At the PET-OMAD-S (machine-learned potential) level, FeSi-type ruthenium monosilicide [P2_13] shows a bulk modulus K of 203 GPa.
According to PBE, antifluorite sodium selenide (at p = 1 GPa) (remark: doubtful) has a hole conductivity effective mass (directional harmonic mean) of 0.764 m₀.
At the MACE-MPA-0 (machine-learned potential) level, Ta2WCu [P4/mmm] shows an elastic stiffness constant C44 of 78.33 GPa, a Hill-averaged Poisson ratio of 0.340, a speed of sound (longitudinal, polycrystalline) of 4.526 km s⁻¹, a transverse acoustic velocity vT in polycrystalline form of 2.228 km s⁻¹ and a Debye temperature derived from elastic moduli of 294.4 K.
At the r2SCAN+U level, 2H-barium manganite [P6_3/mmc] shows a site magnetic moment (max.) of 2.54 μ_B, a magnetization of 0.00 T and a ferromagnetic stabilization energy relative to the lowest competing magnetic order of -106 meV per magnetic atom. Experimentally, BaMnO3 (P63/mmc) has an ordered moment of 1.31 μB (for Mn, 1.7 K, neutron powder diffraction).
At the r²SCAN level, Sr2ZnP2 [Pmmn] shows a Fröhlich polaron coupling constant αe of conduction-band electrons of 0.89, a Fröhlich polaron binding energy for electrons of 27.8 meV, a hole Fröhlich coupling constant α of 1.02, a hole Fröhlich polaron binding energy E_pol of 32.0 meV and a mean LO-phonon energy ELO of 31 meV.
According to PBE+D3(BJ), a sheet of InGaSeTe [P3m1] (1 layer) has a cleavage energy of 0.3 J/m².
At the r²SCAN level, KTh2ZrAs4 [R-3m] shows a ΔHf of -1.3 eV/atom.
According to r²SCAN, KSnAsS [P3m1] has a mass density of 3.62 g/cm^3, a decomposition energy ΔEd (compound minus competing phases) of 114 meV/atom and a cohesive energy of 3.10 eV/atom.
According to vdW-DF2, TiMo3Se4Te4 [P3m1] (biaxially strained by +1% in the (0001) plane) has a near-Fermi-level density of states (DOS, window half-width ≈ 0.4 eV) of 0.292 states/eV per atom.
According to PBEsol, Li4Cl3F [Pm-3m] has a volume of 15 Å3/atom.
At the a learned potential, on a structure that the potential relaxed and DFT didn't level, Lu2NiI [Pnma] shows a volume after relaxation with a machine-learning interatomic potential instead of DFT of 25.74 Å3/atom, a formation energy from a machine-learning potential on its own relaxed structure without DFT relaxation of -0.695 eV/atom and a MLP-predicted formation energy with respect to competing phases for a structure relaxed by the MLP only, without DFT of 98 meV/atom.
At the PBEsol level, rock-salt barium selenide (at p = 2 GPa) shows a lattice constant a of 6.468 Å, a mass density of 5.311 g/cm^3, a mean nearest-neighbor separation of 3.234 Å, a shortest center-to-vertex distance in the Se coordination polyhedron of 3.234 Å, a largest Se–ligand distance in the first coordination shell of 3.234 Å and a ΔV/V of -4.397 %. Measurements on BaSe (B1, Fm-3m) at ambient pressure find a density of 5.02 g/cm³. Measurements on BaSe (Fm-3m) at ambient pressure find a = 6.6 Å.
According to PBEsol on HSE06 bands with spin–orbit coupling, zinc-blende ZnTe (biaxially strained by -1% in the (001) plane) has a directionally averaged electron mobility at 300 K of 1470 cm²/(V s), a directionally averaged electron mobility in the plane of the applied strain at T = 300 K of 1473 cm²/(V s), an electron mobility perpendicular to the strained plane at 300 K of 1464 cm²/(V s), a μp at 300 K (isotropic average) of 204.8 cm²/(V s), an average hole drift mobility in the plane of strain at 300 K of 221.3 cm²/(V s) and a p-type carrier mobility at 300 K, perpendicular to the plane of applied strain of 171.9 cm²/(V s). In the lab, ZnTe (F-43m) shows a hole mobility of 0.01 m²/(V s) (300 K, p-type). In the lab, unstrained ZnTe (zincblende, F-43m) shows an electron mobility of 340 cm²/(V s) (300 K, intrinsic).
At the r²SCAN level, Cs2PtAs2 [Cmcm] shows a volume of 34 Å3/atom.
According to PBEsol, Ta2CuAl5 [P4/mmm] has a lowest zone-center optical phonon frequency (negative if imaginary) of 38.59 cm^-1.
At the r2SCAN+rVV10 level, AgCuGa2Te2Se2 [C2] shows a total magnetic moment per atom of 0.0 μB/atom.
According to PBEsol, GaAlN2 [P4/mmm] has an elastic stiffness constant C33 of 402.3 GPa, an elastic stiffness constant C44 of 255.0 GPa, a Hill-averaged Poisson ratio of 0.201, a speed of sound (longitudinal, polycrystalline) of 9.227 km s⁻¹, a transverse acoustic velocity vT in polycrystalline form of 5.642 km s⁻¹ and a Debye temperature derived from elastic moduli of 896.1 K.
According to r²SCAN, GeVO4 [I4_1md] (metal: Li, role: cathode) has an average voltage vs. Li down to 1.5 V of 2.37 V, a lithium storage capacity with a lower cutoff voltage of 1.5 V of 429 mAh/g and a relative volume change upon reaction with lithium down to 1.5 V of 86 %.
According to r2SCAN+rVV10, KCd4P3 [R-3m] has a total magnetic moment per atom of 0.0 μB/atom.
At the r²SCAN level, ZrBeB [Immm] shows a volume of 12 Å3/atom.
According to HSE06, CsMoCl3 [Cmcm] has a bandgap calculated with the HSE06 hybrid functional of 2.05 eV.
According to HSE06@PBE, CaMg3O4 [Pm-3m] has a calculated band gap of 5.4 eV.
According to r²SCAN, Ba3Ga2N4 [Pnna] has an ε(0) of 28.
At the r²SCAN level, LiCeOsSi2 [P4/nmm] shows a mass density of 7.25 g/cm^3, a decomposition energy ΔEd (compound minus competing phases) of 4 meV/atom, a cohesive energy of 5.25 eV/atom and a total density of states (TDOS) at EF of 0.36 per eV per atom.